crystal  space group  system  expt.  functional  atomic volume [Å³ per atom]
NaLiBaZn  P4mm, no. 99  -  -  r²SCAN  32
ordered Al0.5Ga0.5F3  R-3, no. 148  -  -  PET-OMAD-S (machine-learned potential)  11
ScTi2CuB5  Cmcm  -  -  r²SCAN  10
KLi2AlF6  P63mc, no. 186  -  -  r²SCAN  12
VO2 (vanadium dioxide)  P21/c, no. 14  -  volume 9.84 Å³/atom (diffraction)  PET-OMat-S (machine-learned potential)  10
Na7Hf6F31  R-3, no. 148  -  -  r²SCAN  12
γ-TiCu  P4/nmm  -  volume 14.22 Å³/atom (diffraction)  MACE-MPA-0 (machine-learned potential)  14
SrHfS3 (strontium hafnium sulfide)  Pnma, no. 62  -  -  r²SCAN+rVV10  22
alpha-titanium  P63/mmc, no. 194  external pressure of 4.5 GPa  Ti (P63/mmc) at ambient pressure: volume 17.66 Å³/atom (diffraction)  r²SCAN  17
LuSeF  P4/nmm  -  -  r²SCAN  17
CrW  Pm-3m, no. 221  -  -  r²SCAN  14
LuGeTaO6  P312, no. 149  -  -  r²SCAN+rVV10  12
rock-salt NbC  Fm-3m  -  volume 11.16 Å³/atom (diffraction)  GGA-PBE  11
NbMo2  P-3m1  -  -  LDA  16
SnZn2O3  I4/mmm  -  -  r²SCAN  12
TiHfSiGe  Cmm2  -  -  GGA-PBEsol  16
anatase TiO2  I41/amd  +4.5% biaxial strain in the (110) plane  unstrained TiO2 (I41/amd): volume 12.01 Å³/atom (diffraction)  GGA-PBEsol  12
cubic lithium antimonide  -  +0.8% strain applied along the [110] axis  unstrained Li3Sb (Fm-3m): volume 17.64 Å³/atom (diffraction)  PET-OMat-S+D3(BJ) (machine-learned potential)  16
AuIn2  Fm-3m, no. 225  under biaxial strain of +2% in the (111) plane  unstrained AuIn2 (Fm-3m): volume 22.91 Å³/atom (diffraction)  RPBE  27
ordered Sc0.5Al0.5N  Cm, no. 8  +3% strain applied along the [001] axis  -  GGA-PBE  12
HfZrCSi  P4/mmm, no. 123  -  -  GGA-PBEsol  16
Ru2Ir  P-3m1  -  -  PW91  14
SrPbO3 (strontium plumbate)  R-3, no. 148  -  SrPbO3 (Pnma): volume 14.54 Å³/atom (diffraction)  r²SCAN  16
LaFeGe3  I4mm, no. 107  -  volume 19.01 Å³/atom (295 K, diffraction)  r²SCAN  19
ZnIn2S4  P21  -  ZnIn2S4 (R3m): volume 22.65 Å³/atom (diffraction)  r²SCAN+rVV10  25
Li2BaMg(PO4)2  P-3, no. 147  -  -  HSE  11
PdCuH  P213, no. 198  -  -  r²SCAN  10
ordered Na0.5Li0.5Si  C2/c, no. 15  -  -  LDA  20
Sc4Se4S  C2/m, no. 12  -  -  r²SCAN  22
boron trioxide-I  -  -  volume 9.05 Å³/atom (diffraction)  r²SCAN  9
MoNbSi  P3m1, no. 156  -  -  GGA-PBE  17
wurtzite cadmium sulphide  -  -  volume 25.12 Å³/atom (diffraction)  GGA-PBE  27